macedonite (PbTiO$_3$); DFT-PBEsol; stiffness matrix element C13 72.43 GPa; stiffness matrix element C33 43.69 GPa; stiffness matrix element C44 54.58 GPa; ν (Hill average) 0.258; longitudinal sound velocity v$_l$ (polycrystalline) 4.029 km/s; v$_t$ (polycrystal) 2.300 km/s [expt.: C13 77 GPa (single crystal, Brillouin scattering), C33 105 GPa (single crystal, Brillouin scattering), C44 65.1 GPa (Brillouin scattering), Poisson's ratio 0.2 (perovskite, ceramic, approximate)]
CaCdO2 (P4/mmm); r2SCAN with independent particles and HSE06's gap, where absorption reaches 1 per μm (remark: by direct transitions alone, 1.05 eV above the indirect gap); absorption onset (α = 1 μm⁻¹) 2.83 eV
BaY$_2$PdO$_5$ (P4/mbm); DFT (r2SCAN); volume per atom 13.9 A^3/atom [expt.: volume 13.78 Å³/atom (diffraction)]
TaVCr (Imma); DFT (r2SCAN); density 11.00 g/cm³; energy above the lowest-energy combination of other phases -10 meV per atom; cohesive energy 5.47 eV per atom; density of states at the Fermi level 0.44 per eV per atom